First-principles data

1. Nb2 Ni1 S6 (C2/m), 2D form, 2 monolayers: HSE06 average DOS within approximately ±0.2 eV of the Fermi level 0.091 states/eV per atom
2. Co1 Ga4 Mg1 (Pmma): r²SCAN elastic modulus c11 173 GPa, elastic modulus c12 49.9 GPa, elastic modulus c13 57.6 GPa, elastic modulus c22 140 GPa, elastic modulus c23 78.0 GPa, elastic modulus c33 145 GPa
3. Mg1 Ni1 (Fd-3m): r²SCAN heat of formation -0.14 eV/atom
4. F-43m BeTe(110) on I-42d AgGaTe2(101): r2SCAN+rVV10 with HSE06 band edges ΔE_v (BeTe relative to AgGaTe2) -0.27 eV, ΔE_c (BeTe relative to AgGaTe2) 1.05 eV
5. C1 Fe2 Nb4 (Fd-3m): r²SCAN D(E_F) 0.63 per eV per atom
6. Ni2 Zn3 Zr2 (C2/m): r²SCAN width of the hyperbolic region 0.00 eV, mean imaginary dielectric constant ε₂ due to interband transitions at wavelengths of 800 to 2500 nm 47
7. Mo1 Pt3 (Pm-3m): rev-vdW-DF2 (remark: doubtful: it includes the strain energy of another functional's geometry) heat of formation -0.12 eV/atom
8. Na4P4O12·4H2O (P-1): r²SCAN shortest H–O distance 0.97 Å, shortest P–O distance 1.48 Å, shortest Na–O distance 2.26 Å
9. MoNi6Ga (P4/mmm): r²SCAN average Bader charge of Mo 0.78 e, average Bader charge of Ni -0.20 e, average Bader charge of Ga 0.40 e
10. Ca2 K1 O6 Pu1 (R3): r2SCAN shifted to the HSE06 gap static index of refraction (electronic only) 1.99, high-frequency dielectric constant ε_∞ 3.98, real refractive index (589 nm) 2.08, long-wavelength Δn 0.025, Δn at 589 nm 0.027, Abbe no. 14
11. Cs3 Mn4 O36 P12 (Cm): r2SCAN+U shifted to the HSE06 gap refractive index n at 589 nm for polarisation normal to (100) 1.59, b-axis refractive index at 589 nm 1.60, RI at 589 nm (along c) 2.10
12. Sb2SiTe4 (R-3m): r2SCAN + spin-orbit coupling (remark: The undoped crystal's own electrons and holes change the coefficient by 10 μV/K or more up to 10¹⁸ per cm³ at 300 K, up to 10¹⁹ at 600 K and up to 10²⁰ at 900 K, and the second set's often at heavier doping and lower temperature too. Those values hang on the gap, and on giving electrons and holes the same relaxation time. r2SCAN usually makes a gap too narrow. HSE06 gives these bands a gap of 0.13 eV) undoped a-axis Seebeck coefficient at 300 K 35 uV/K, undoped a-axis Seebeck coefficient at 600 K 44 uV/K, intrinsic Seebeck coefficient along the c axis at 300 K 220 uV/K
13. La1 P1 Pd2 Si1 (I4mm): r²SCAN width of the hyperbolic region 0.00 eV, mean imaginary dielectric constant ε₂ due to interband transitions at wavelengths of 800 to 2500 nm 18
14. Y2S3 (Fddd): MACE-MPA-0 (machine-learned potential) cell volume per atom 26.5 Å³/atom; vs experimental value: Y2S3 (P21/m): volume = 23.57 Å³/atom (293 K, diffraction)
15. Br4 Pd1 Rb1 Tl1 (Pmmm): HSE06 calculated E_g^dir 2.20 eV, calculated band gap including spin-orbit coupling 2.12 eV, calculated minimum vertical band gap in the presence of SOC 2.18 eV
16. Li2 Nb1 Ru2 Si2 Ta1 (P-4m2): r²SCAN heat of formation -0.56 eV/atom